First-principles data

We ran r2SCAN+U on rutile MnF₂ (space group P4₂/mnm, No. 136) and found that its highest phonon frequency is 488 cm-1, its highest longitudinal phonon frequency at gamma is 487 cm-1, its mean phonon frequency is 240 cm-1, its Debye temperature of the mean phonon frequency is 460 K, its widest phonon gap is 0 cm-1 and its zero point energy is 44.6 meV/atom. Experiment gives it a Debye temperature of 393 K (from elastic constants).
We ran r2SCAN on BaBiBO₄ (space group P2₁/m, No. 11) and found that its highest phonon frequency is 991 cm-1, its highest longitudinal phonon frequency at gamma is 991 cm-1, its mean phonon frequency is 394 cm-1, its Debye temperature of the mean phonon frequency is 757 K, its widest phonon gap is 132 cm-1 and its zero point energy is 73.4 meV/atom.
When KBO₂ (space group R-3c, No. 167) is calculated with r2SCAN, the highest phonon frequency is 1550 cm-1, the mean phonon frequency is 507 cm-1, the Debye temperature of the mean phonon frequency is 973 K, the widest phonon gap is 182 cm-1, the zero point energy is 94.4 meV/atom and the isochoric specific heat at 298 K is 0.797 J/(g K).
We ran r2SCAN on Li₄NpO₅ (space group I4/m, No. 87) and found that its highest phonon frequency is 753 cm-1, its mean phonon frequency is 341 cm-1, its Debye temperature of the mean phonon frequency is 654 K, its widest phonon gap is 8 cm-1, its zero point energy is 63.4 meV/atom and its isochoric specific heat at 298 K is 0.570 J/(g K).
We ran r2SCAN on SrCu2Sb2 (space group P4/nmm) and found that its highest phonon frequency is 194 cm-1, its mean phonon frequency is 111 cm-1, its Debye temperature of the mean phonon frequency is 213 K, its widest phonon gap is 27 cm-1, its zero point energy is 20.6 meV/atom and its isochoric specific heat at 298 K is 0.265 J/(g K). Experimentally, SrCu2Sb2 (P4/nmm) has a Debye temperature of 234 K (CaBe2Ge2-type tetragonal, single crystal, calorimetric, low-temperature heat capacity).
When Mg₃P₂ (space group P4₂/nmc, No. 137) is calculated with r2SCAN, the highest phonon frequency is 418 cm-1, the highest longitudinal phonon frequency at gamma is 418 cm-1, the mean phonon frequency is 244 cm-1, the Debye temperature of the mean phonon frequency is 469 K, the widest phonon gap is 0 cm-1 and the zero point energy is 45.5 meV/atom.
We ran r2SCAN+rVV10 on dilithium 4,4'-biphenyldicarboxylate (C₁₄H₈Li₂O₄) and found that its highest phonon frequency is 3205 cm-1, its mean phonon frequency is 1017 cm-1, its Debye temperature of the mean phonon frequency is 1951 K, its widest phonon gap is 1513 cm-1, its zero point energy is 189.1 meV/atom and its isochoric specific heat at 298 K is 1.10 J/(g K).
When AuRhO₂ (space group P6₃/mmc, No. 194) is calculated with r2SCAN, the highest phonon frequency is 668 cm-1, the highest longitudinal phonon frequency at gamma is 668 cm-1, the mean phonon frequency is 354 cm-1, the Debye temperature of the mean phonon frequency is 678 K, the widest phonon gap is 79 cm-1 and the zero point energy is 65.8 meV/atom.
We ran r2SCAN+rVV10 on Ga₂AlSb₃ (space group I-4m2, No. 119) and found that its highest phonon frequency is 341 cm-1, its highest longitudinal phonon frequency at gamma is 341 cm-1, its mean phonon frequency is 165 cm-1, its Debye temperature of the mean phonon frequency is 317 K, its widest phonon gap is 67 cm-1 and its zero point energy is 30.7 meV/atom.
We ran r2SCAN on AlNbO₄ (space group I4₁md, No. 109) and found that its highest phonon frequency is 869 cm-1, its mean phonon frequency is 417 cm-1, its Debye temperature of the mean phonon frequency is 799 K, its widest phonon gap is 27 cm-1, its zero point energy is 77.5 meV/atom and its isochoric specific heat at 298 K is 0.579 J/(g K).
We ran r2SCAN+rVV10 on KPrSiS₄ (space group P2₁, No. 4) and found that its highest phonon frequency is 597 cm-1, its highest longitudinal phonon frequency at gamma is 596 cm-1, its mean phonon frequency is 224 cm-1, its Debye temperature of the mean phonon frequency is 429 K, its widest phonon gap is 102 cm-1 and its zero point energy is 41.6 meV/atom.
We ran r2SCAN on SrMg2WN4 (space group Pmn21) and found that its highest phonon frequency is 935 cm-1, its highest longitudinal phonon frequency at gamma is 935 cm-1, its mean phonon frequency is 382 cm-1, its Debye temperature of the mean phonon frequency is 733 K, its widest phonon gap is 142 cm-1 and its zero point energy is 71.0 meV/atom.
We ran r2SCAN on CdO (space group P6₃/mmc, No. 194) (remark: may be too low, without LO-TO splitting) and found that its highest phonon frequency is 482 cm-1.
We ran r2SCAN+rVV10 on Pb₆SeS₅ (space group C2/m, No. 12) and found that its highest phonon frequency is 237 cm-1, its highest longitudinal phonon frequency at gamma is 231 cm-1, its mean phonon frequency is 107 cm-1, its Debye temperature of the mean phonon frequency is 205 K, its widest phonon gap is 0 cm-1 and its zero point energy is 19.9 meV/atom.
When CrB-type MnB is calculated with r2SCAN, the highest phonon frequency is 773 cm-1, the mean phonon frequency is 429 cm-1, the Debye temperature of the mean phonon frequency is 823 K, the widest phonon gap is 144 cm-1, the zero point energy is 79.8 meV/atom and the isochoric specific heat at 298 K is 0.531 J/(g K). Measurements on MnB (Pnma) find a Debye temperature of 356 K (calorimetric, low-temperature specific heat).
We ran r2SCAN on double perovskite La₂MgSnO₆ and found that its highest phonon frequency is 658 cm-1, its mean phonon frequency is 318 cm-1, its Debye temperature of the mean phonon frequency is 610 K, its widest phonon gap is 28 cm-1, its zero point energy is 59.2 meV/atom and its isochoric specific heat at 298 K is 0.388 J/(g K).